formula; symmetry; system; expt.; method; result
Hg3Cd4S6Se; R3m; at 4 GPa; -; Stillinger-Weber (force field); softest optical mode frequency at q = 0 (negative if unstable) 29.00 cm^-1
AlRu3Ti2; P4/mmm; +3.6% equibiaxial strain in (001), other strain components zero; -; r²SCAN; softest optical mode frequency at q = 0 (negative if unstable) 100.7 cm^-1
HfCo2Si2; I4/mmm; (110) in-plane biaxial strain of +2%; -; PET-OMat-S (machine-learned potential); softest optical mode frequency at q = 0 (negative if unstable) 114.0 cm^-1
GaIn3As2P2; Pmm2; -; -; PBEsol; "softest optical mode frequency at q = 0 (negative if unstable) 51.98 cm^-1; Tr(κL)/3 at 300 K 20.05 W/(m K); average lattice thermal conductivity of the isotopically pure crystal at 300 K 20.11 W/(m K)"
SnNaP; R3m; -; -; MACE-MPA-0 (machine-learned potential); softest optical mode frequency at q = 0 (negative if unstable) 101.5 cm^-1
B4P3N; Imm2; -; -; LDA; softest optical mode frequency at q = 0 (negative if unstable) -43.96 cm^-1
alpha-molybdenum ditelluride; -; uniaxial [1-100] strain of -1%; unstrained MoTe2 (P63/mmc): thermal conductivity 19 W/(m K) (single crystal, in the basal plane, 300 K, beam-offset TDTR), thermal conductivity 2.5 W/(m K) (single crystal, along c, 300 K, TDTR); r²SCAN+rVV10; "softest optical mode frequency at q = 0 (negative if unstable) 23.64 cm^-1; Tr(κL)/3 at 300 K 18.89 W/(m K); lattice thermal conductivity perpendicular to the c axis at 300 K 27.11 W/(m K); κph ∥ c at 300 K 2.436 W/(m K); average lattice thermal conductivity of the isotopically pure crystal at 300 K 20.22 W/(m K)"
Zn2SnO4; I-42m; -; -; rigid-ion Morse (force field); softest optical mode frequency at q = 0 (negative if unstable) 135.8 cm^-1